TiCu2Al (P63/mmc), Fe substituting for Cu, 1 in 16
functional: DFT-r2SCAN
lattice constant a: 4.099 Å
lattice parameter c: 7.592 Å
average bond length at the dopant site (11 nearest neighbors): 2.554 Å
volume change per atom: -0.321 %

In4Al2N3P3 (#8)
functional: DFT-r2SCAN
lattice constant a: 6.422 Å
b-axis lattice constant: 11.13 Å
lattice parameter c: 6.163 Å

Ta4FeP (P4/mcc), Zn substituting for Fe, 1 in 4
functional: DFT-r2SCAN
lattice constant a: 6.105 Å
lattice parameter c: 5.034 Å
average bond length at the dopant site (10 nearest neighbors): 2.596 Å
volume change per atom: 0.285 %

dicalcium cuprate (#71)
functional: SCAN
lattice constant a: 3.240 Å
b-axis lattice constant: 3.766 Å
lattice parameter c: 12.110 Å
measured: a = 3.259, b = 3.779, c = 12.239 Å (diffraction, on the paper's own axes)

K3InP2 (#15)
functional: DFT-r2SCAN
lattice constant a: 10.26 Å
b-axis lattice constant: 14.50 Å
lattice parameter c: 6.802 Å

keithconnite (Pd20Te7)
functional: DFT-PBEsol
lattice constant a: 11.81 Å
lattice parameter c: 11.17 Å
measured: a = 11.45, c = 11.4 Å (keithconnite, trigonal)

BaCu2Bi4 (#65), under biaxial strain of -0.8% in the (010) plane
functional: r²SCAN+D3(BJ)
lattice constant a: 4.581 Å
b-axis lattice constant: 18.36 Å
lattice parameter c: 4.611 Å
crystallographic density Dx: 9.419 g/cm³
avg. NN distance rNN: 2.847 Å
minimum first-shell distance around Cu: 2.539 Å

InScO3 (#160)
functional: DFT-r2SCAN
lattice constant a: 3.437 Å
lattice parameter c: 18.94 Å

Fe5Co3Ni6 (#8)
functional: DFT-PBEsol
lattice constant a: 20.70 Å
b-axis lattice constant: 2.462 Å
lattice parameter c: 5.895 Å
crystallographic density Dx: 8.969 g/cm³
avg. NN distance rNN: 2.444 Å
angle between the a and c axes of the conventional cell: 94.96 °

V2Pd3 (#139), point defect Ni_{Pd} (next to 4 Pd and 8 V), substituted fraction x = 1/15
functional: DFT-r2SCAN
lattice constant a: 2.679 Å
lattice parameter c: 19.37 Å
average bond length at the dopant site (12 nearest neighbors): 2.647 Å
volume change per atom: -1.209 %

Re3S2SeTe3 (#8), P = 6 GPa
functional: r²SCAN+D3(BJ)
lattice constant a: 12.71 Å
b-axis lattice constant: 3.201 Å
lattice parameter c: 10.11 Å
crystallographic density Dx: 10.18 g/cm³
avg. NN distance rNN: 2.453 Å
⟨dNN⟩ (Re site, 6-fold coordination): 2.556 Å

white tin (elemental tin), uniaxially strained by -0.5% along [001]
functional: DFT-r2SCAN
lattice constant a: 5.875 Å
lattice parameter c: 3.189 Å
crystallographic density Dx: 7.164 g/cm³
avg. NN distance rNN: 3.044 Å
minimum first-shell distance around Sn: 3.044 Å
longest Sn bond length in the first coordination shell: 3.189 Å
measured: unstrained Sn (beta (white tin), I41/amd): a = 5.832, c = 3.182 Å (298 K, average of several determinations); unstrained Sn (white tin, I41/amd): density 7.3 g/cm³ (293 K)

CaSnBr4 (#12)
functional: r²SCAN+rVV10
lattice constant a: 14.50 Å
b-axis lattice constant: 4.250 Å
lattice parameter c: 7.462 Å
crystallographic density Dx: 4.009 g/cm³
avg. NN distance rNN: 2.911 Å
angle between the a and c axes of the conventional cell: 120.4 °

HfTi4VN6 (P3m1)
functional: DFT-r2SCAN
lattice constant a: 3.021 Å
lattice parameter c: 14.72 Å
crystallographic density Dx: 7.203 g/cm³
avg. NN distance rNN: 2.122 Å

NbTi2SSe5 (P3m1), +1% biaxial strain in the (0001) plane
functional: r²SCAN+rVV10
lattice constant a: 3.540 Å
lattice parameter c: 18.15 Å
crystallographic density Dx: 5.188 g/cm³
avg. NN distance rNN: 2.546 Å
minimum first-shell distance around Se: 2.548 Å
longest Se bond length in the first coordination shell: 2.611 Å

δ-chromium metal
functional: DFT-r2SCAN
lattice constant a: 4.493 Å
crystallographic density Dx: 7.618 g/cm³
avg. NN distance rNN: 2.313 Å
measured: a = 4.588 Å (Cr3Si type), density 7.152 g/cm³ (Cr3Si type)

NaGaTe2 (#122), point defect Ge_{Ga}, substituted fraction x = 1/8
functional: DFT-r2SCAN
lattice constant a: 7.168 Å
lattice parameter c: 10.64 Å
average bond length at the dopant site (4 nearest neighbors): 2.738 Å
volume change per atom: 1.043 %

monoclinic strontium monoaluminate
functional: HSEsol
lattice constant a: 5.130 Å
b-axis lattice constant: 8.744 Å
lattice parameter c: 8.381 Å
β: 93.59 °
measured: a = 8.444, b = 8.822, c = 5.16 Å (298 K, powder diffraction, on the paper's own axes)

WMoNiAl (F-43m)
functional: DFT-r2SCAN
lattice constant a: 6.097 Å
crystallographic density Dx: 10.71 g/cm³
avg. NN distance rNN: 2.640 Å

L10 TiRh
functional: PBE0
lattice constant a: 2.918 Å
lattice parameter c: 3.434 Å
measured: a = 2.988, c = 3.35 Å (diffraction)

BaGa2O4 (Ama2)
functional: DFT-HSE06
lattice constant a: 8.896 Å
b-axis lattice constant: 9.300 Å
lattice parameter c: 5.373 Å

alpha-rhodium sesquioxide
functional: DFT-PBE
lattice constant a: 5.175 Å
lattice parameter c: 14.023 Å
measured: a = 5.108, c = 13.87 Å (corundum, low-temperature modification)

Al2NP (#156)
functional: DFT-r2SCAN
lattice constant a: 3.463 Å
lattice parameter c: 5.754 Å
crystallographic density Dx: 2.749 g/cm³
avg. NN distance rNN: 2.022 Å
minimum first-shell distance around P: 2.243 Å
longest P bond length in the first coordination shell: 2.356 Å

Sr3Al2Sn4 (C2/m)
functional: DFT-r2SCAN
lattice constant a: 13.21 Å
b-axis lattice constant: 4.520 Å
lattice parameter c: 9.515 Å
crystallographic density Dx: 4.915 g/cm³
avg. NN distance rNN: 2.961 Å
angle between the a and c axes of the conventional cell: 109.7 °